Calculated properties

Q: What does DFT (r2SCAN) give for Tc$_{3}$MoZr$_{2}$ [P6$_{3}$/mmc]?
A: The average volume per atom is 17.3 Å³ per atom.

Task: estimate the DFT (r2SCAN) result for Zn$_{2}$AuPt [P4/mmm].
Answer: formation energy from the elements -0.42 eV atom⁻¹

Task: estimate the PET-OMAD-S (machine-learned potential) result for InLu$_{3}$P [Pm$\bar{3}$m].
Answer: formation energy from the elements -0.64 eV atom⁻¹

Task: estimate the DFT-PBE result for TiP-type zirconium monoarsenide.
Answer: near-Fermi-level density of states (DOS, window half-width ≈ 0.2 eV) 0.302 states/eV per atom

Q: What does DFT-PBEsol give for Ru$_{2}$CaP$_{2}$ [I4/mmm]?
A: The mass per unit volume is 6.452 g/cm³, the average nearest-neighbor distance is 2.479 Å, the a is 4.030 Å, the lattice parameter c is 9.640 Å and the average distance from the Ru site to its 4 nearest neighbors is 2.319 Å.
Measurements on Ru2CaP2 (I4/mmm) find a = 4.046, c = 9.771 Å (X-ray diffraction).

Q: What does r2SCAN+rVV10 give for CaCuBi [P63/mmc] (no spin)?
A: The rigidity modulus is 34.1 GPa and the tensile modulus is 84.2 GPa.

Task: estimate the DFT (r2SCAN) result for a RuB$_{4}$S$_{4}$(001) slab [P1] (remark: may be polar).
Answer: γ$_{surf}$ 0.70 J/m2

Task: estimate the HSE06+D3 result for Hg$_{3}$Te$_{2}$Br$_{2}$ [I2$_{1}$3].
Answer: magnetization M 0.00 μB per atom